Calculated properties

## ZnPS3, neutral vacant P site (Va_P) in a sheet, 30-atom simulation cell
LDA results
calculated maximum gap around the Fermi energy: 0.975 eV
calculated HOMO-LUMO energy gap ΔEHL: 0.310 eV

## NaAlP2Se6, neutral Al on the Na site (Al_Na) in a sheet, 40-atom simulation cell
WC results
calculated maximum gap around the Fermi energy: 1.521 eV
calculated HOMO-LUMO energy gap ΔEHL: 0.133 eV

## GaS [R-3m]
HSE06+D3(BJ) results
calculated maximum gap around the Fermi energy: 2.437 eV
calculated HOMO-LUMO energy gap ΔEHL: 2.437 eV
observed: GaS (3-layer polytype, R-3m): band gap 2.55 eV (film, room-temperature photoluminescence)

## InCrS3, two-dimensional crystal
HISS results
calculated maximum gap around the Fermi energy: 2.588 eV
calculated HOMO-LUMO energy gap ΔEHL: 2.588 eV
maximum local spin moment: 3.054 Bohr magnetons